r2SCAN-L gives Ta$_{3}$TiCo$_{2}$ (Fmm2, No. 42) a density of states N(E) averaged over approximately E$_{F}$ ± 0.4 eV of 1.055 states/eV per atom.

r2SCAN+rVV10 shifted to the HSE06 gap predicts that BaLaMnTe$_{4}$ (P2$_{1}$/m, No. 11) has a refractive index extrapolated to infinite wavelength of 4.48, a high-frequency dielectric constant of 20.0, a birefringence Δn at long wavelengths of 3.891, a birefringence at 589 nm of 2.110, a photon energy at which the direct absorption coefficient reaches 1 μm⁻¹ of 0.76 eV and a theoretical absorption onset relative to the band gap of 0.01 eV.

r2SCAN+rVV10 predicts that BaAg$_{5}$(10-10) on ZnSiAs$_{2}$(100) has a shortest interatomic distance across the interface of 2.52 angstrom and a dipole-induced potential shift at the interface of -1.82 eV.

r2SCAN+rVV10 predicts that CsF·2H$_{2}$O (Pmc2$_{1}$, No. 26) has a c-axis hole effective mass of 6.2 mₑ, a hole effective mass along [100] of 20 mₑ and a hole effective mass along b of 27 mₑ.

MACE-MPA-0 (machine-learned potential) predicts that LaRh2B2N (I4/mmm) (remark: without LO-TO splitting) has a maximum zone-center phonon frequency (no LO-TO splitting) of 853 cm⁻¹.

r2SCAN+rVV10 gives Rb$_{3}$K$_{2}$AgBr$_{6}$ (C2/m, No. 12) a m*$_{DOS}$ (electrons) of 0.39 mₑ, an effective density of states for electrons at room temperature of 6.2e+18 per cm³, an E$_{CB2}$ − E$_{CB1}$ of 2.31 eV, a hole effective mass of 13 mₑ, a density-of-states mass m$_{d}$* for holes of 19 mₑ and a VB effective density of states at room temperature of 2e+21 per cm³.

DFT-r2SCAN gives Co$_{2}$Al$_{3}$ (P-3m1, No. 164) a mass per unit volume of 4.93 g/cm3, an energy above the convex hull of competing phases of 127 meV/atom, a cohesion energy of 4.40 eV atom⁻¹ and an electronic density of states at the Fermi level N(E$_{F}$) of 0.69 per eV per atom.

r2SCAN+rVV10 predicts that Y$_{6}$Te$_{2}$S (C2/m, No. 12) has an unscreened plasma energy of the conduction electrons of 2.41 eV, a minimum unscreened plasma energy over polarizations of 1.59 eV, a ħω of the lowest plasmon of 14.54 eV, a solar absorptance α$_{s}$ (opaque) of 52 %, a visible light transmission (VLT) through a 10 nm film of 36 % and a hyperbolic bandwidth of 0.00 eV.

DFT-HSE06 predicts that ordered In$_{0.5}$Ga$_{0.5}$S (I4/mcm, No. 140) has an E$_{f}$ of -0.68 eV atom⁻¹.

DFT-r2SCAN predicts that Sc2InSn3 (I41/amd) has an elongation of the equilibrium morphology of 1, a flatness of the minimum-surface-energy crystal shape of 1.2, a surface area fraction of the dominant form on the equilibrium crystal shape of 27 %, a mean surface energy of the equilibrium morphology of 0.87 J m-2, an energy of formation for a particle 5 nanometres in size of -0.327 eV atom⁻¹ and an equilibrium crystal shape (ECS) sphericity Ψ of 0.95.

r2SCAN+U predicts that nickel chromate (Cmcm, No. 63) has a hole effective mass along [100] of 2.1 mₑ, a hole effective mass along b of 2.5 mₑ and a c-axis hole effective mass of 2.8 mₑ.

MVS predicts that a sheet of GeO (Imm2) (2 layers) has a surface ionization potential of 6.19 eV.

r2SCAN+D3(BJ) predicts that C4O6 (P21/c) (at 8 GPa) has a distance from oxygen to the furthest atom in its first coordination sphere of 1.378 angstrom and a volume change of -20.26 %.

r2SCAN-L predicts that ordered PdNi$_{2}$Zn$_{0.5}$Cd$_{2.5}$ (I4/mmm, No. 139) has a cell volume per atom of 15.3 A^3/atom.

HSE12s gives Ga$_{3}$Al$_{2}$N$_{2}$P$_{3}$ (I-4m2, No. 119) a theoretical VBM–CBM gap of 0.80 eV.

r2SCAN+rVV10 gives SrGa2Te2Se2 (Cccm) an electron effective mass along c of 0.25 mₑ, an electron mass parallel to the a-axis of 0.32 mₑ and an electron effective mass along b of 0.52 mₑ.

DFT-HSE06 gives IrCuIn$_{4}$ (P4/mmm, No. 123) a bulk modulus B$_{0}$ of 88 GPa.

Eliashberg theory (on r2SCAN's linear response, with PBEsol's spin-orbit correction) gives YTaRu$_{2}$ (Fm-3m, No. 225) a Sommerfeld constant from r2SCAN with any spin-orbit coupling correction included of 1.43 mJ/(mol K²), a superconducting transition temperature from anisotropic Eliashberg theory in r2SCAN, including any correction for spin-orbit coupling of 0.0 K, an electron-phonon coupling constant λ of 0.096, a superconducting critical temperature T$_{c}$ (isotropic Migdal–Eliashberg, r2SCAN, with any spin–orbit coupling correction) of 0.0 K, a λ⟨ω²⟩ (r2SCAN, with any SOC correction) of 34 meV² and a logarithmic average phonon frequency ω$_{log}$ of 16.5 meV.

r2SCAN+rVV10 shifted to the HSE06 gap gives chromium antimony trisulfide (Pnma, No. 62) an a-axis refractive index at 589 nm of 3.66, a b-axis refractive index at 589 nm of 3.77 and a c-axis refractive index at 589 nm of 3.93.

AM05 gives ordered Al$_{0.25}$Ga$_{0.75}$Y (P4/mmm, No. 123) (remark: doubtful: it includes the strain energy of another functional's geometry) an E$_{f}$ of -0.58 eV atom⁻¹.

DFT-r2SCAN predicts that MgAuF6 (C2/c) has a theoretical VBM–CBM gap of 1.05 eV.

DFT-r2SCAN predicts that Ba3Te2O9 (P63/mmc) has an average phonon frequency of the Ba atoms of 94 cm⁻¹, an average phonon frequency of the Te atoms of 247 cm⁻¹ and an average phonon frequency of the O atoms of 415 cm⁻¹.

r2SCAN+rVV10 predicts that V$_{3}$Se$_{5}$ (P-1, No. 2) has a mass per unit volume of 5.68 g/cm3.

DFT-r2SCAN predicts that SrRh$_{2}$InSn (P4/nmm, No. 129) has an average QTAIM charge of Sr of 1.42 e, an average QTAIM charge of Rh of -0.96 e, an average QTAIM charge of In of 0.28 e and an average QTAIM charge of Sn of 0.21 e.

r2SCAN+rVV10 with HSE06 band edges predicts that O on P's site in orthorhombic SiP (Cmc21) (site 4a at 0 0.11 0.35, in the growth that favours it most) has an E$_{form}$ at the VBM (q = +1) of 2.00 eV, an E$_{form}$ at the VBM (q = 0) of 2.71 eV and an E$_{form}$ at the VBM (q = -1) of 3.56 eV.

r2SCAN+U gives CuMnP$_{2}$O$_{7}$ (C2, No. 5) (remark: has imaginary modes) a most negative phonon frequency of -52 cm⁻¹, a frequency of the highest phonon mode of 1194 cm⁻¹ and an ω$_{LO}$,max at Γ of 1194 cm⁻¹.

DFT-PBEsol predicts that the point defect Hf$_{V}$[0] (site 2 of 2) in HfV$_{3}$C$_{4}$ (R-3m, No. 166) (supercell size: 32 atoms, reference: pure elements) has an E$_{f}$ of -0.32 eV.

a hybrid's calculation of manganese's light (HSE06 ΔSCF on r2SCAN+U's structure, scaled to measurement) gives CaSnTeO$_{6}$ (P312, No. 149) a photon energy of Mn(II) emission of 2.5 eV.

DFT-r2SCAN gives Nb$_{3}$Cu$_{2}$Bi$_{2}$ (I4/mmm, No. 139) a cell volume per atom of 20.9 A^3/atom.

DFT (LDA) predicts that LuCo$_{2}$Ge$_{2}$ (I4/mmm, No. 139) (uniaxially strained by -1.5% along [001]) has a cell volume per atom of 14.5 A^3/atom.

r2SCAN+rVV10 gives KV5Te8 (C2/m) a V$_{zz}$(K) of 1.16 ×10²¹ V/m², a K quadrupolar asymmetry parameter η$_{Q}$ of 0.14, a magnitude of the K quadrupole coupling constant of 1.70 MHz and a position of the highest-frequency peak in the potassium NQR spectrum of 0.851 MHz.

DFT-r2SCAN predicts that CeRh$_{3}$B$_{2}$ (P6/mmm, No. 191) has an ε$_{1}$ at 633 nm of -1.1 and an imaginary part of the dielectric constant at a wavelength of 633 nm of 20.